- delta-CsPbI3 (Pnma, No. 62): B3LYP formation enthalpy -1.21 eV atom⁻¹; vs experimental value: formation enthalpy -538.9 kJ/mol (solution calorimetry in DMSO)